Calculated properties

barium metaniobate (space group #55), (100) surface, thickness t = 12.1 Å by HSEsol → computed minimum direct band gap 4.483 eV; vs measured: bulk BaNb2O6 (C2221): band gap 3.84 eV (powder, diffuse reflectance)
Mg2Cu3SbO6 (space group #167), -1.6% (10-10) biaxial strain by N12-SX → computed minimum direct band gap 2.657 eV
lithium lanthanum telluride (LiLaTe2) (space group #164) by HSE12 → computed minimum direct band gap 2.393 eV
strontium scandium bismuth oxide (Sr2ScBiO6) (space group #148) by N12 → computed minimum direct band gap 2.166 eV
brannerite-type zinc metavanadate, -1% [001] uniaxial strain by HSE06 → computed minimum direct band gap 3.643 eV, harmonic average of the effective mass of holes over crystal directions 1.202 m_0; vs measured: unstrained ZnV2O6 (C2/m): smallest direct gap 2.6 eV (powder, diffuse reflectance)
rhombohedral Ba2BiTaO6, at a pressure of 10 GPa by rVV10 → computed minimum direct band gap 2.441 eV; vs measured: Ba2BiTaO6 (R-3): band gap 3.2 eV (film, 40 nm, optical absorption)
magnesium cadmium selenide (MgCdSe2) (space group #115) by DD-r²SCANH → computed minimum direct band gap 2.829 eV
gallium tantalate (space group #30) by LAK → computed minimum direct band gap 4.404 eV
Na4OBr2 (space group I4/mmm) by HSE06 → computed minimum direct band gap 3.414 eV
CaGa2SiN4 (space group #121), at a pressure of 6 GPa by AM05 → computed minimum direct band gap 2.327 eV
potassium silver mercury sulfide (KAgHgS2) (space group #12), +3% (010) biaxial strain, out-of-plane dimension fixed by PBEsol → computed minimum direct band gap 0.328 eV
PbSnSSe (space group #166), (10-10) surface, thickness t = 6.0 Å by HSE06 → computed minimum direct band gap 1.190 eV
mercury lead fluoride (HgPbF6) (space group #148) by LDA (VWN) → computed minimum direct band gap 1.161 eV
Zn5S4Te (space group R3m) by GW (G0W0 from r²SCAN) → computed minimum direct band gap 1.463 eV
vanadium cobalt silicide (VCoSi) (space group #166) by HISS+SOC → computed minimum direct band gap 1.150 eV, harmonic average of the effective mass of holes over crystal directions 0.737 m_0
InGa2P3 (space group P3m1), +1.6% biaxial strain in the (0001) plane by LDA → computed minimum direct band gap 0.852 eV